Computed values

At the PBE+D3(BJ) level, zinc-blende boron nitride (+0.5% biaxial strain in the (001) plane) shows a theoretical smallest valence-to-conduction band gap at the same k-point of 8.732 eV. In experiments on BN (hexagonal (h-BN), P63/mmc), the smallest direct gap is 6.45 eV (film, doped, 300 K, photocurrent excitation spectroscopy). At the LDA level, anatase-type zirconia shows a theoretical widest DOS gap near the Fermi level EF of 3.844 eV and a theoretical energy gap between occupied and unoccupied states of 3.844 eV. In experiments on ZrO2 (phase not stated), the band gap is 5.8 eV (gate oxide). At the r²SCAN level, Y2RuSi2 (C2/m, no. 12) shows a ρ of 5.63 g/cm^3, a decomposition energy (negative if stable) of -6 meV per atom, a cohesive energy per atom of 5.70 eV per atom and an electronic density of states at the Fermi level N(EF) of 0.51 per eV per atom. At the SevenNet-l3i5 (machine-learned potential) level, Mo2CGe (P-6m2, no. 187) shows a B0 of 197 GPa.